DFT results

1. Hg2MnI6 (space group C2/m): r2SCAN+U+rVV10 V/N 36.9 Å^3/atom
2. Li3IrH4 (space group Cmcm): r2SCAN meta-GGA V/N 9.2 Å^3/atom
3. NiSb2 (space group Pnnm): r2SCAN meta-GGA V/N 21.1 Å^3/atom; vs experimental value: volume 20.95 Å³/atom (diffraction)
4. beta-Mg2Si: PET-OMAD-S (machine-learned potential) V/N 21.1 Å^3/atom; vs experimental value: volume 21.34 Å³/atom (diffraction)
5. CuZn2GaS4 (space group I-42m): r2SCAN meta-GGA V/N 19.1 Å^3/atom; vs experimental value: volume 19.03 Å³/atom (299 K, diffraction)
6. Co2Nb4O13 (space group C2/m), no spin: r2SCAN+U V/N 12.5 Å^3/atom
7. Ca3Pt2AuAs3 (space group P-6m2): r2SCAN+rVV10 V/N 21.4 Å^3/atom
8. La3Ge (space group Pm-3m): r2SCAN meta-GGA V/N 29.2 Å^3/atom
9. HfNbC2 (space group P4/mmm): DFT (PBEsol) V/N 11.6 Å^3/atom
10. LiAlSiS4 (space group I-4): DFT (PBEsol) V/N 20.3 Å^3/atom
11. cubic BAs (space group F-43m), +3% biaxial strain in the (001) plane: PBE+D4 V/N 14.1 Å^3/atom; vs experimental value: unstrained BAs (F-43m): volume 13.63 Å³/atom (diffraction)
12. NaPdF5 (space group C2/c): r2SCAN meta-GGA V/N 14.1 Å^3/atom